| formula | space group | theory | bulk modulus (K) [GPa] | lab value |
|---|---|---|---|---|
| AgIn₂AsSe₂ | I4̄m2, no. 119 | r²SCAN+rVV10 | 55.8 | - |
| clinopyroxene NaScGe₂O₆ | - | r2SCAN meta-GGA | 77.4 | bulk modulus = 79 GPa (single crystal, single-crystal X-ray diffraction in a diamond-anvil cell) |
| double perovskite Sr₂InNbO₆ | P2₁/c, no. 14 | r2SCAN meta-GGA | 159 | - |
| K₇PbBi₂B₁₅O₃₀ | R32, no. 155 | r2SCAN meta-GGA | 45.7 | - |
| Bi₄Se₃S₃ | Pmc2₁, no. 26 | r²SCAN+rVV10 | 33.5 | - |